Y2AgAuO4 (space group P-6m2) by DFT-r2SCAN -> bulk modulus 120 GPa
Ti2MoAl (space group P4/mmm) by DFT-HSE06 -> calculated band gap 0.00 eV
C6H9N15O4 (space group P-1) by r²SCAN+rVV10 -> energy above hull 409 meV/atom, cohesive energy 4.46 eV/atom, density 1.89 g/cm³
YSc3Ni8 (space group P3m1) by DFT-r2SCAN -> absorption of a small sphere in water (400 to 700 nm) 15 μm²/μm³, absorption of a small sphere in water (700 to 1350 nm) 4.0 μm²/μm³
LaY2Mg3Ir2Pt (space group Amm2) by DFT-r2SCAN -> mean Bader basin volume (La) 22.1 Å³, mean Bader basin volume (Y) 16.2 Å³, mean Bader basin volume (Mg) 7.0 Å³, mean Bader basin volume (Ir) 37.1 Å³, mean Bader basin volume (Pt) 42.1 Å³
MnS2 (space group P-3m1) by rVV10 -> volume 18.1 Å³ per atom; vs measured: MnS2 (Pa-3): volume 18.76 Å³/atom (diffraction)
BiScO4 (space group P2/c), T = 300 K by DFT-r2SCAN -> frequency below which heat is carried (50%) 60 cm-1, frequency below which heat is carried (90%) 206 cm-1
Cs2P3 (111) (Fmmm) on a MoSe2 (0001) (P6_3/mmc) substrate by r²SCAN+rVV10 with HSE06 band edges -> valence offset (film less substrate) 0.928 eV, conduction offset (film less substrate) 0.916 eV
Al2SnSe (space group I-42d) by DFT-PBEsol -> volume 26.7 Å³ per atom
LaInOSe2 (space group P4/nmm), hole transport by r²SCAN+SOC (remark: The undoped crystal's own electrons and holes change the coefficient by 10 μV/K or more up to 10¹⁸ per cm³ at 900 K, and the second set's often at heavier doping and lower temperature too. Those values hang on the gap, and on giving electrons and holes the same relaxation time. r2SCAN usually makes a gap too narrow. HSE06 gives these bands a gap of 1.59 eV) -> Seebeck coefficient at 900 K (doping 1e+18 per cm³) 579 μV/K, Seebeck coefficient at 900 K (doping 1e+19 per cm³) 467 μV/K, Seebeck coefficient at 900 K (doping 1e+20 per cm³) 280 μV/K, Seebeck coefficient at 900 K (doping 1e+21 per cm³) 137 μV/K
Ta2Sb5S12 (space group C2/m) by r²SCAN+rVV10 -> mean Bader basin volume (Ta) 12.2 Å³, mean Bader basin volume (Sb) 21.3 Å³, mean Bader basin volume (S) 26.4 Å³
Sr3YZn4 (space group P4/mmm) by DFT-r2SCAN -> shear modulus 22.9 GPa, Young's modulus 56.2 GPa, Poisson ratio 0.23, density 4.66 g/cm³, hydrostatic bulk modulus 34.4 GPa, universal anisotropy index 0.17